Compound, Space group, Case, Functional, Remark, Result, measured
monoclinic C5H13Cl3N2Zn, P2_1, -, DFT-HSE06, -, calculated least direct gap 6.76 eV; calculated band gap with spin-orbit coupling 6.70 eV, -
TlHg2UCl6, Fm-3m, -, DFT-HSE06, -, calculated least direct gap 1.85 eV, -
Ba2NF, R-3m, -, DFT-HSE06, -, calculated least direct gap 1.91 eV; calculated band gap with spin-orbit coupling 1.89 eV, -
La2GaAlO6, R-3, -, DFT-HSE06, -, calculated least direct gap 5.96 eV; density 6.92 g/cm³; energy above competing phases 12 meV/atom, -
bixbyite-type Tm2S3, -, at the r2SCAN geometry, an optimally tuned hybrid, 4f levels left out, calculated least direct gap 3.80 eV, -
monoclinic K6H2Cl3F, C2/m, -, DFT-HSE06, -, calculated least direct gap 5.49 eV; calculated band gap with spin-orbit coupling 5.29 eV, -
monoclinic BaErFe4O7, C2, -, r2SCAN+U, 4f levels left out, calculated least direct gap 1.35 eV, -
TlSe-type TlInS2, -, -, DFT-HSE06, -, calculated least direct gap 1.40 eV, "TlInS2 (layered, C2/c): smallest direct gap 2.58 eV (10 K, absorption and reflection spectroscopy)"
monoclinic ordered Sc2Se2.5S0.5, C2/m, -, GW (G0W0 from HSE06), -, calculated least direct gap 1.26 eV; quasiparticle weight at valence top 0.78; quasiparticle weight at conduction bottom 0.77, -
hexagonal Y3BO3N2, P-6m2, -, DFT-HSE06, -, calculated least direct gap 3.98 eV, -
tetragonal ThOS, P4/nmm, -, rev-vdW-DF2, -, calculated least direct gap 1.09 eV, "band gap 2.22 eV (single crystal, single-crystal optical absorption)"
SrCd2As2, P-3m1, -, DFT-HSE06, -, calculated least direct gap 0.93 eV; calculated band gap with spin-orbit coupling 0.82 eV, -
rhombohedral CdCN2, R-3m, -, DFT-HSE06, -, calculated least direct gap 3.70 eV; calculated band gap with spin-orbit coupling 3.62 eV, -
AcCO, C2/m, -, DFT-HSE06, -, calculated least direct gap 4.60 eV; calculated band gap with spin-orbit coupling 4.51 eV; calculated least direct gap with spin-orbit coupling 4.60 eV, -
tetragonal Ba2InMoO6, I4/mmm, -, DFT-HSE06, -, calculated least direct gap 1.67 eV, -
tetragonal LaTe2O5Br, I4/mmm, -, r2SCAN+rVV10, -, calculated least direct gap 2.86 eV; calculated band gap with spin-orbit coupling 2.67 eV, -